Simulation summary

We ran PET-OMat-S (machine-learned potential) on GaBAs₂ (R3m, rhombohedral) (+1.6% (0001) biaxial strain) and found that its atomic volume is 19.1 A^3/atom.
We ran DFT (r2SCAN) on B2 RhFe (Pm3̄m, cubic) and found that its atomic volume is 13.4 A^3/atom. Experimentally, it has a volume of 13.41 Å³/atom (diffraction).
We ran PET-OMAD-S (machine-learned potential) on Fe₂VNbSb₂ (P4̄m2, tetragonal) and found that its atomic volume is 16.4 A^3/atom.
When SnIrSc (P6̄2m, hexagonal) is calculated with DFT (r2SCAN), the atomic volume is 18.8 A^3/atom.
We ran SevenNet-0 (machine-learned potential) on zinc-blende ZnS (F4̄3m, cubic) (+1.2% (001) biaxial strain) and found that its atomic volume is 20.4 A^3/atom. When unstrained ZnS (F-43m) is measured, the volume is 19.09 Å³/atom (diffraction).
When Ca₂AsCl (R3̄m, rhombohedral) is calculated with r2SCAN+rVV10, the atomic volume is 26.1 A^3/atom.
We ran DFT (r2SCAN) on MgIrZn2 (Fm-3m) and found that its atomic volume is 14.4 A^3/atom.
When ThPbSe (I4/mmm, tetragonal) is calculated with DFT (r2SCAN), the atomic volume is 27.6 A^3/atom.